With DFT (r2SCAN), we obtain for Li3VS4 (I-42m, No. 121) a calculated least direct gap of 2.02 eV.
With GW (G0W0@r²SCAN), we obtain for Ag2GaBS4 (I-4, No. 82) a calculated least direct gap of 3.01 eV, a quasiparticle weight at valence top of 0.77, a quasiparticle weight at conduction bottom of 0.80, a calculated band gap with spin-orbit coupling of 2.87 eV and a calculated least direct gap with spin-orbit coupling of 3.01 eV.
Calculations on PbGe(BO3)2 (R-3) with hybrid DFT (HSE06) yield a calculated least direct gap of 6.04 eV, a calculated band gap with spin-orbit coupling of 5.18 eV and a calculated least direct gap with spin-orbit coupling of 5.46 eV.
Calculations on Na2Tl2CoF6 (C2/m, No. 12) with hybrid DFT (HSE06) yield a calculated least direct gap of 3.22 eV and a calculated band gap with spin-orbit coupling of 2.82 eV.
Calculations on Cd4Al6MoO16 (I-43m) with hybrid DFT (HSE06) yield a calculated least direct gap of 4.89 eV and a calculated band gap with spin-orbit coupling of 4.75 eV.
In experiments on FeAsSe (P21/c), the band gap is 0.6 eV (Arrhenius slope of resistivity). Calculations on arsenopyrite-type FeAsSe with DFT (r2SCAN) yield a calculated least direct gap of 0.74 eV.
With hybrid DFT (HSE06), we obtain for K2NaGaAs2 (Ibam, No. 72) a calculated least direct gap of 1.70 eV and a calculated band gap with spin-orbit coupling of 1.66 eV.
Calculations on C16H32CoN2O16P4 (P-1, No. 2) with hybrid DFT (HSE06) yield a calculated least direct gap of 4.91 eV.
Calculations on baryte (barium sulfate) with rVV10 yield a calculated least direct gap of 5.91 eV.
Calculations on Na6CaO4 (P63mc, No. 186) with hybrid DFT (HSE06) yield a calculated least direct gap of 3.64 eV and a calculated band gap with spin-orbit coupling of 3.61 eV.
Calculations on lanthanum beryllate (C2/c, No. 15) with DFT-PBEsol yield a calculated least direct gap of 4.09 eV.
Calculations on Cs2HfTe3 (Cmcm, No. 63) with hybrid DFT (HSE06) yield a calculated least direct gap of 1.67 eV.
Calculations on CsAg3Hg2SnAs4Se12 (P-42c, No. 112) with hybrid DFT (HSE06) yield a calculated least direct gap of 1.89 eV.
With hybrid DFT (HSE06), we obtain for Rb2MoOBr5 (I4mm, No. 107) a calculated least direct gap of 2.61 eV.
Calculations on AgZnNi2F8 (C2/m) with hybrid DFT (HSE06) yield a calculated least direct gap of 2.39 eV.
Calculations on PdGeTe3 (C2/m) with hybrid DFT (HSE06) yield a calculated least direct gap of 0.68 eV, a calculated band gap with spin-orbit coupling of 0.53 eV and a calculated least direct gap with spin-orbit coupling of 0.72 eV.
Calculations on C16H12N2O8 (P-1, No. 2) with r²SCAN+rVV10 yield a calculated least direct gap of 2.49 eV.
Calculations on C9H16B9CoP2 (P-1, No. 2) with hybrid DFT (HSE06) yield a calculated least direct gap of 2.89 eV and a calculated band gap with spin-orbit coupling of 2.85 eV.
As measured, Ca3AlSb3 (Pnma) has a band gap of 0.65 eV. With hybrid DFT (HSE06), we obtain for Ca3AlSb3 (Pnma, No. 62) a calculated least direct gap of 0.80 eV.
Calculations on Cs3HgCl5 (Pnma, No. 62) with hybrid DFT (HSE06) yield a calculated least direct gap of 4.25 eV, a calculated band gap with spin-orbit coupling of 4.23 eV and a calculated least direct gap with spin-orbit coupling of 4.23 eV.
With hybrid DFT (HSE06), we obtain for C2H4N6O2 (C2/c) a calculated least direct gap of 2.85 eV and a calculated band gap with spin-orbit coupling of 2.80 eV.
With hybrid DFT (HSE06), we obtain for Na4Sn3F10 (C2/c, No. 15) a calculated least direct gap of 4.62 eV, a calculated band gap with spin-orbit coupling of 4.21 eV and a calculated least direct gap with spin-orbit coupling of 4.61 eV.
In the lab, Tl2TeI6 (P21/c) shows an optical gap of 1.47 eV (optical). With PBE0, we obtain for Tl2TeI6 (P21/c) (on the r2SCAN+rVV10 structure) a calculated least direct gap of 2.79 eV.
With hybrid DFT (HSE06), we obtain for C20H14BrClN2O2 (P-1, No. 2) a calculated least direct gap of 3.39 eV and a calculated band gap with spin-orbit coupling of 3.35 eV.
Calculations on K2Cr2SnO6 (C2/m, No. 12) with hybrid DFT (HSE06) yield a calculated least direct gap of 4.91 eV and a calculated band gap with spin-orbit coupling of 4.78 eV.
Calculations on AuV3O9 (C2/c, No. 15) with hybrid DFT (HSE06) yield a calculated least direct gap of 2.99 eV, a calculated band gap with spin-orbit coupling of 2.83 eV and a calculated least direct gap with spin-orbit coupling of 2.89 eV.
Calculations on wolframite-type manganese(II) tungstate with r²SCAN0 yield a calculated least direct gap of 4.74 eV.
Experimentally, Ca2GeO4 (Pnma) has a density of 3.53 g/cm³ (γ, olivine type). With PBE0, we obtain for calcium orthogermanate (Pnma, No. 62) a calculated least direct gap of 6.31 eV, a calculated band gap with spin-orbit coupling of 6.21 eV, a density of 3.55 g/cm³ and an energy above competing phases of -43 meV/atom.
Calculations on MgInVS4 (Imma, No. 74) with DFT (r2SCAN) yield a calculated least direct gap of 0.36 eV.
Experimentally, TlDyP2Se6 (P21) has a band gap of 2.03 eV (powder, diffuse reflectance). With hybrid DFT (HSE06), we obtain for TlDyP2Se6 (P21) (remark: 4f levels left out) a calculated least direct gap of 2.34 eV, a calculated band gap with spin-orbit coupling of 2.03 eV and a calculated least direct gap with spin-orbit coupling of 2.32 eV.
With hybrid DFT (HSE06), we obtain for Ba2CaO2Cl2 (I4/mmm, No. 139) a calculated least direct gap of 4.64 eV and a calculated band gap with spin-orbit coupling of 4.63 eV.
With r²SCAN+U+rVV10, we obtain for NaTlFe2Br8 (C2/m, No. 12) a calculated least direct gap of 2.11 eV and a calculated band gap with spin-orbit coupling of 2.05 eV.